Calculated properties

Na$_2$CdPdCl$_6$ (space group P1) by HSE06 → calculated VBM–CBM gap 2.67 eV
TiPtCu$_4$ (space group F$\bar{4}$3m) by HSE06 → calculated VBM–CBM gap 0.00 eV
cubic diamond (C), sheared by +2.25% between the [001] and [110] axes by r2SCAN → calculated VBM–CBM gap 4.31 eV [measured: unstrained C (diamond, Fd-3m): band gap = 5.4 eV (300 K)]
Na$_2$HfTeO$_6$ (space group R$\bar{3}$) by HSE06 → calculated VBM–CBM gap 4.97 eV
Hg$_3$HfSe$_2$Br$_6$ (space group P2$_1$/c), sheared by +3.38% between the [100] and [010] axes by HSE06 → calculated VBM–CBM gap 3.07 eV
La3Ni13B2 (space group P6/mmm) by r2SCAN → calculated VBM–CBM gap 0.00 eV
TlWH$_2$Cl$_8$ (space group P$\bar{1}$) by r²SCAN+U+rVV10 → calculated VBM–CBM gap 1.15 eV
BaCo2B2 (space group I4/mmm) by r2SCAN → calculated VBM–CBM gap 0.00 eV
rutile GeO2 (space group P42/mnm) by vdW-DF2 → calculated VBM–CBM gap 0.42 eV [measured: band gap = 4.68 eV (rutile)]
PtAgCu3 (space group Cm) by PBEsol → calculated VBM–CBM gap 0.00 eV
Ga$_3$AlN$_4$ (space group Pmn2$_1$) by HSE06 → calculated VBM–CBM gap 3.82 eV [measured: Ga3AlN4 (alloy, P63mc): band gap = 3.95 eV (film, 106 nm, 300 K, spectroscopic ellipsometry)]
LiGdCu2F8 (space group I222) by HSE06 → calculated VBM–CBM gap 5.18 eV